Calculated properties

Q: What does DFT-r2SCAN give for Sc4RhAgGa2 (R-3m)?
A: The hull distance is 39 meV atom⁻¹, the crystal binding energy relative to isolated atoms is 4.42 eV atom⁻¹, the density of states at the Fermi level is 0.55 per eV per atom, the Sommerfeld constant without mass enhancement is 10.32 mJ/(mol K²) and the D_calc is 5.94 g/cc.

Task: estimate the DFT-r2SCAN result for CaPd2Ge2 (P4/nmm).
Answer: hull distance 32 meV atom⁻¹, crystal binding energy relative to isolated atoms 4.31 eV atom⁻¹, density of states at the Fermi level 0.45 per eV per atom, Sommerfeld constant without mass enhancement 5.30 mJ/(mol K²) and D_calc 7.04 g/cc
As measured, CaPd2Ge2 (I4/mmm) has a Sommerfeld coefficient of 8.8 mJ/(mol K²) (from 0.45 to 4.0 K, from the heat capacity, on a single crystal).